At the DFT (r2SCAN) level, In2Ni2Sc (P-3m1, no. 164) shows a volume of 17.6 Å³ per atom. According to HSE06+D3, rock salt CaPo has a volume of 32.8 Å³ per atom. According to r2SCAN+U, triclinic TiNaSi2O6 has a volume of 11.0 Å³ per atom. Experimentally, TiNaSi2O6 (P-1) has a volume of 10.88 Å³/atom (100 K, diffraction). According to DFT-PBEsol, MnAgO2 (P2/c, no. 13) has a volume of 11.8 Å³ per atom. According to DFT (r2SCAN), NiRu2W (P4/mmm, no. 123) has a volume of 13.3 Å³ per atom. At the DFT (r2SCAN) level, Al2TaHf3C2 (P3m1, no. 156) shows a volume of 15.8 Å³ per atom. According to DFT-PBEsol, pyrite PtN2 (+1.5% strain applied along the [001] axis) has a volume of 9.3 Å³ per atom. According to DFT (r2SCAN), Co2FeAl (Fm-3m) (+0.75% uniaxial strain along [111]) has a volume of 11.4 Å³ per atom. At the DFT (r2SCAN) level, AuCd2HgO4 (C2/m, no. 12) shows a volume of 15.9 Å³ per atom. According to r2SCAN+rVV10, LaAgCsBr5 (C2/c, no. 15) has a volume of 38.3 Å³ per atom. According to DFT (r2SCAN), BiIn2Ni2Co2Sb (Pm, no. 6) (superlattice period 1 + 1) has a volume of 17.4 Å³ per atom. At the DFT (r2SCAN) level, AgCu2Zr (Fm-3m, no. 225) shows a volume of 15.4 Å³ per atom. According to PET-MAD-S 1.6 (machine-learned potential), LaRa2SbO6 (R-3, no. 148) (+1.5% strain applied along the [11-20] axis) has a volume of 16.9 Å³ per atom. At the SOGGA level, IrBa2H5 (I4mm, no. 107) shows a volume of 15.5 Å³ per atom. According to DFT (r2SCAN), seifertite (SiO2) (Pbcn) has a volume of 7.7 Å³ per atom. Experiment gives SiO2 (P3221) a volume of 12.55 Å³/atom (diffraction). According to DFT (r2SCAN), Rh4GaLiO8 (F-43m, no. 216) has a volume of 10.9 Å³ per atom.